Calculated properties

According to PBEsol, Bi (bismuth) in Pnma (external pressure of 6 GPa) (remark: doubtful) has a D(E) averaged from about 0.2 eV below to about 0.2 eV above EF of 0.488 states/eV per atom and an average band velocity magnitude at EF of 11.60 10⁵ m/s.
At the r²SCAN+rVV10 level, tetragonal zinc tin arsenide (110)/tetragonal cadmium germanium arsenide (110) shows an ideal work of separation of 1.49 J/m2, a shortest interatomic distance across the interface of 2.45 Å and an interface dipole energy of 0.04 eV.
According to r2SCAN, Cu2CdSiS2Te2 in C2 has a harmonic mean of the directional hole effective masses of 0.299 m₀.
According to r2SCAN, RbAgCeF6 in P312 has a Rb 4p electron count per atom (filled states) of 6.0, a VBM-referenced center of mass of the occupied Rb 4p partial DOS of -8.49 eV, an Ag 4d electron count per atom (filled states) of 9.9, a VBM-referenced center of mass of the occupied Ag 4d partial DOS of -0.58 eV, a Ce 5d electron count per atom (filled states) of 1.2 and a VBM-referenced center of mass of the occupied Ce 5d partial DOS of -4.16 eV.
According to r²SCAN+rVV10, C14H40Si6 in P-1 has a mean atomic volume of 9.1 Å³ per atom.
At the PBE0, of the electrons alone, at long wavelengths level, LaZrTaO6 in P312 shows a refractive index anisotropy (Δn) of 0.152 and an optical refractive index of 1.972.
According to r2SCAN, BaAg2GaSn in P4/nmm has a spectral reflectance R(λ) at 450 nm of 53 %, a spectral reflectance R(λ) at 550 nm of 58 %, a spectral reflectance R(λ) at 633 nm of 66 % and a spectral reflectance R(λ) at 650 nm of 66 %.
At the SevenNet-l3i5 (machine-learned potential) level, Hf4SnPbAs6 in I-42m ((100) biaxial strain, ε = -0.8%) shows a lowest zone-centre optic mode frequency (negative when imaginary) of 18.39 cm⁻¹.
According to r²SCAN+rVV10 with HSE06 band edges, cubic indium oxide (100) on orthorhombic disilicon dinitride oxide (110) has a valence band offset Ev(In2O3) − Ev(Si2N2O) of -1.48 eV and a conduction band offset Ec(In2O3) − Ec(Si2N2O) of -5.53 eV.
According to r2SCAN, Mg3In4Sn2 in C2/c has a mean Bader charge on magnesium atoms of 1.45 e, a mean Bader charge on indium atoms of -0.63 e and a mean Bader charge on tin atoms of -0.92 e.
According to r2SCAN, HfRhPdSn in F-43m has a computed electronic band gap Eg with SOC included of 0.00 eV.
According to r2SCAN, NbReSi in Ima2 has a computed energy band gap of 0.00 eV. In experiments on it, the band gap is 0 eV (a metal, no gap).
According to r²SCAN+U, LiCu2BP2O8(OH)2 in C2/c has a mean atomic volume of 9.7 Å³ per atom. Experimentally, LiCu2BP2O8(OH)2 (C2/c) has a volume of 9.64 Å³/atom (296 K, diffraction).
At the r²SCAN+rVV10 level, ZrW4O12 in I4/mmm shows a mean atomic volume of 12.3 Å³ per atom.
At the r²SCAN+SOC level, n-type conduction in Cu2AlBS4 in I-4 shows a peak τ-scaled power factor σS²/τ at 300 K under the constraint abs(S) ≥ 100 μV K⁻¹ of 3.0 ×10¹⁰ W/(m K² s) and a peak τ-scaled power factor σS²/τ at 600 K under the constraint abs(S) ≥ 100 μV K⁻¹ of 29 ×10¹⁰ W/(m K² s).
According to r2SCAN, CaSn5 in Immm has a Sn 5s electron count per atom (filled states) of 1.6, an occupied Sn 5s band centre relative to EF of -6.90 eV, a Sn 5p electron count per atom (filled states) of 2.6 and an occupied Sn 5p band centre relative to EF of -2.95 eV.
At the HSE06 level, RbLiMgSe2 in I-4m2 shows a lattice parameter a of 4.296 Å, a lattice parameter c of 14.31 Å, a ρ of 3.454 g/cc and a mean nearest-neighbour distance of 2.808 Å.
According to HSE06+SOC, electrons in CoSc7Br12 in R-3 (remark: The electrons are so heavy that they may hop rather than move in bands, which the calculation assumes) has a Seebeck coefficient S at T = 300 K and doping concentration 1e+18 cm⁻³ of -712 uV/K, a Seebeck coefficient S at T = 300 K and doping concentration 1e+19 cm⁻³ of -514 uV/K, a Seebeck coefficient S at T = 300 K and doping concentration 1e+20 cm⁻³ of -314 uV/K and a Seebeck coefficient S at T = 300 K and doping concentration 1e+21 cm⁻³ of -101 uV/K.
At the r²SCAN+U level, CoTi2O2(PO4)2 in P21/c (at 600 K) shows a percentage ratio of third-order to harmonic forces under classical thermal sampling of 19, a percentage share of four-phonon interactions in the scattering of heat-conducting phonons of 15 and a percent of lattice heat conduction due to interband phonon tunneling of 32.
At the r2SCAN level, Au3Zn2Al in Cmmm shows an Au–Al nearest-neighbor distance of 2.69 Å and an Au–Zn nearest-neighbor distance of 2.74 Å.
At the r2SCAN level, RhCuSn4 in I4/mcm shows a spectral extent of optical hyperbolicity of 0.00 eV and a mean imaginary part of the interband dielectric function from 800 to 2500 nm of 48.
At the r2SCAN level, SrYPt4Si4 in P4mm shows a resistivity–mean free path product along the worst axis of 72.3 ×10⁻¹⁶ Ω m².
According to r²SCAN shifted to the HSE06 gap, Ca3Er2UN6 in C2/m has a refractive index at 589 nm normal to the ab plane of 2.59, an index of refraction for b-polarized light (589 nm) of 2.75 and an a-axis refractive index at 589 nm of 2.75.
According to r²SCAN+rVV10, the 119Sn Mössbauer spectrum of TlZnSnCl5 in C2/c has a Sn isomer shift relative to CaSnO3 or SnO2 of 4.37 mm/s, a quadrupole splitting (QS) at the Sn site of 0.76 mm/s, a tin electric field gradient (Vzz) of -9.15 ×10²¹ V/m² and a Sn-site field-gradient asymmetry parameter of 0.15.
According to r2SCAN, a crystalline molybdenum gate on a-ZrO2, with 4.5 O/nm² at the interface (remark: a learned potential made the glass) has a Φm,vac (separated metal slab) of 5.254 eV and a W_sep (unrelaxed) of 2.640 J/m2.
According to HSE06, Cr2MoCo5 in Cmmm has a D(E) averaged from about 0.4 eV below to about 0.4 eV above EF of 0.632 states/eV per atom.
According to r²SCAN+rVV10 shifted to the HSE06 gap, NbHTeSe in R3m has a computed blueshift of the absorption onset from the bandgap of 0.53 eV, an energy at which direct absorption first reaches 10 per micrometre of 2.56 eV, an α_direct at λ = 589 nm of 0.00 per μm and a maximum theoretical PV efficiency for a 0.5-micrometer-thick absorber (direct absorption only) of 13.4 %.
According to r2SCAN, Sr17Ge6N14 in P-1 has an average Bader volume of Sr of 19.9 Å3, an average Bader volume of Ge of 27.8 Å3 and an average Bader volume of N of 19.1 Å3.
At the r2SCAN level, Sc3Al3C2O5 in P63/mmc shows a position of the strongest Raman peak of 762 cm⁻¹, a Raman peak area percent (strongest line) of 58, a Raman efficiency of the strongest peak of 1200 ×10⁻⁹ per cm per sr, a Raman scattering efficiency integrated over the whole spectrum of 2100 ×10⁻⁹ per cm per sr and an average electronic contribution to the dielectric constant of 6.19.
At the r²SCAN with HSE06 band edges level, C_N in Ba4MgSi2N6 in Fddd (Wyckoff position 16f (0.12, 0.51, 0.12), at the chemical potential limit most favorable to the defect) shows a defect formation enthalpy with the Fermi energy at midgap of 1.96 eV.
According to r2SCAN, Hf_Ta in TaW7 in Pm-3 (1 out of 8) has an energy of substitution of 0.81 eV.
According to r²SCAN+rVV10, Tl4InBr7 in C2/m has an electron density-of-states effective mass of 0.93 m₀, an effective density of states in the conduction band at 300 K of 2.2e+19 cm^-3, a splitting between the lowest and second-lowest conduction bands of 1.24 eV, an effective hole mass of 1.4 m₀, a density of states effective mass of holes of 2.5 m₀ and an effective DOS Nv (T = 300 K) of 1e+20 cm^-3.